With r2SCAN, we obtain for SrLaTiMoO6 in I-4 a density of 6.20 g/cc and an E_coh of 6.44 eV atom⁻¹.
Calculations on CrPS3 in P6_3 with PBE yield a calculated direct band gap of 0.90 eV.
Calculations on KAuTe in P6_3/mmc with HSE06 yield a density of 6.30 g/cc.
With r2SCAN, we obtain for BaOs2P2 in I4/mmm a volume per atom of 20.2 Å³/atom.
Calculations on YBiAl3Se5 in P-31m with r2SCAN+rVV10 yield a density of 4.62 g/cc, an E_compound − E_competing phases of 89 meV per atom and an E_coh of 4.20 eV atom⁻¹.
With PBE, we obtain for BaTaSe3 in P6_3/mmc a density of 6.88 g/cc, an E_compound − E_competing phases of 23 meV per atom, an E_coh of 4.88 eV atom⁻¹ and a N(E_F) of 0.315 per eV per atom.
With r2SCAN+D3(BJ)-ATM, we obtain for a sheet of GaTeCl in Pnnm (3 layers) a cleaving energy of 0.21 J/m^2.
With r2SCAN, we obtain for lithium hexafluoroantimonate (LiSbF6) in R-3 a density of 3.96 g/cc, an E_compound − E_competing phases of -151 meV per atom and an E_coh of 3.92 eV atom⁻¹.
With r2SCAN, we obtain for Sc3P2 in Pnma a density of 3.46 g/cc, an E_compound − E_competing phases of -24 meV per atom, an E_coh of 5.20 eV atom⁻¹ and a N(E_F) of 0.51 per eV per atom.
Calculations on LiCl3 in Pnma with time-dependent r2SCAN yield an energy of the dominant peak in the electron energy-loss spectrum from time-dependent DFT of 20.5 eV.
Calculations on CsBrCl4 in P-1 with HSE06 yield a calculated direct band gap of 3.85 eV.
With r2SCAN+U, we obtain for Ag3NiF6 in P2_1/c a total magnetic moment per atom of 0.00 μB/atom.
Calculations on Li3Ti2VO6 in C2/m with r2SCAN yield a total magnetic moment per atom of 0.00 μB/atom.
Calculations on SrGa2O4 in Cc with PBE yield a conduction-band effective mass of 0.36 m_0.
With PBEsol, we obtain for Pd2GaSi in Fm-3m a formation energy of -0.49 eV atom⁻¹.
With HSE06, we obtain for BaBiO2Cl in Cmcm a calculated band gap E_g of 4.34 eV. As measured, it has a band gap of 3.71 eV (powder, UV-vis diffuse reflectance).
With a learned potential, quasi-harmonic to first order, on a structure that the potential relaxed and DFT didn't, we obtain for monoclinic iron phosphate in P2_1/c an orientationally averaged coefficient of linear thermal expansion α at 300 K from a machine-learned interatomic potential of 4.4 ×10⁻⁶ K⁻¹, an average coefficient of linear thermal expansion between 300 and 1000 K from a machine-learned interatomic potential of 6.0 ×10⁻⁶ K⁻¹, an average Grüneisen parameter at 300 K from a machine-learning potential of 0.35 and a thermal pressure coefficient at 300 K from a machine-learning potential of 0.68 MPa/K.
Calculations on TiCoBi in F-43m with HSE06 yield a calculated direct band gap of 2.17 eV.
With r2SCAN with spin-orbit coupling, we obtain for tantalum phosphide (TaP) in I4_1md a r2SCAN+SOC band gap of 0.00 eV and a topological bandgap E_g from r2SCAN of 0.00 eV.
With LAK, we obtain for Ge7Se6Te in C2/m a volume per atom of 26.1 Å³/atom.
With WC, we obtain for B2AsSb in P-4m2 a calculated band gap E_g of 0.74 eV.
Calculations on KHg2Tl2 in I4/mmm with r2SCAN yield a density of 8.73 g/cc, an E_compound − E_competing phases of 31 meV per atom, an E_coh of 1.34 eV atom⁻¹ and a N(E_F) of 0.52 per eV per atom.
With r2SCAN0, we obtain for LiCl in F-43m a volume per atom of 20.2 Å³/atom. When LiCl (Fm-3m) is measured, the volume is 17.00 Å³/atom (diffraction).
Calculations on MgMn4O8 in Cm with r2SCAN+U yield a density of 4.59 g/cc and an E_compound − E_competing phases of 5 meV per atom.